At the r2SCAN meta-GGA level, Sm2Sn2O7 in Fd-3m shows a bulk modulus of 185 GPa. In the lab, it shows a bulk modulus of 194 GPa (polycrystal, ultrasonic resonance).

According to r2SCAN meta-GGA, YMgPt2Ge2 in P-3m1 has a field gradient Vzz (Ge) of 12.9 ×10²¹ V/m², a field gradient's asymmetry (Ge) of 0.00, a quadrupole coupling size (Ge) of 61.0 MHz and a highest NQR line (Ge) of 10.2 MHz.

According to DFT (PBEsol), LiTiIrSn in F-43m (cell parameters taken from LiHfIrSn) has a static dielectric constant of 37.2.

At the SG4 level, ordered Ba0.25Ca0.75Se in P4/mmm shows a lowest optical phonon at the zone centre (negative if imaginary) of 44.44 cm⁻¹, a mean electronic relative permittivity of 5.855, a long-wavelength refractive index (mean over directions) of 2.420 and a birefringence (extraordinary less ordinary index) of 0.000.

At the r2SCAN meta-GGA level, CuInSeS in Cc shows a vibrational free energy (50 K) of 29 meV/atom, a vibrational free energy (100 K) of 24 meV/atom, a vibrational free energy (200 K) of 2 meV/atom, a vibrational free energy (298 K) of -30 meV/atom, a vibrational free energy (600 K) of -173 meV/atom and a vibrational free energy (1000 K) of -423 meV/atom.

At the r2SCAN meta-GGA level, Co2Ta9S6 in P-62m shows an interband ε2 (0.5 eV) of 32, an interband ε2 (0.75 eV) of 22, an interband ε2 (1 eV) of 21, an interband ε2 (1.25 eV) of 21, an interband ε2 (1.5 eV) of 21 and an interband ε2 (2 eV) of 19.

According to r2SCAN meta-GGA, SrNi2Ge in P63/mmc has a bulk modulus of 80 GPa.

At the r2SCAN meta-GGA level, NaLi7Cu4Pb2Sn2 in P-42m shows a formation energy of -0.24 eV per atom.

According to BEEF-vdW, Hf3Rh in Fm-3m has a volume of 19.4 Å³ per atom.

At the HSE06 hybrid DFT level, Pb_Si in a-Si40N40O20 (at.%) (site average) (remark: this method failed its lab check in oxides; a learned potential made the glass) shows an effective correlation energy U (charge -1) of -0.28 eV.

According to r2SCAN meta-GGA, lanthanum substitution for nickel at the NiSi2(001)/Si(001) interface (sheet concentration of 0.84×10¹⁴ atoms/cm²) (remark: another sort of site lies lower; the Fermi level reaches a band edge; an idealized interface; this method failed its lab check) has a shift of the electron barrier (doped less clean) of -0.21 eV.

At the r2SCAN meta-GGA level, CaY2Ag in P4mm shows a formation energy of -0.11 eV per atom.

At the r2SCAN meta-GGA level, Zr4PtGa3 in Pmm2 shows a computed band gap with spin-orbit coupling of 0.00 eV.

According to r2SCAN+U, NiPd2O2(SeO4) in C2/c has a distance to the next valence band of its spin of 0.03 eV.

At the r2SCAN with HSE06 band edges level, Si_i in Bi12SiO20 in I23 shows a unpaired electrons (charge +4) of 0.00, a unpaired electrons (charge +2) of 0.00 and a unpaired electrons (charge +1) of 1.

At the r2SCAN meta-GGA level, the (110) surface of β′-AgZn in Pm-3m (ending in AgZn over AgZn) shows a surface energy of 0.99 J/m².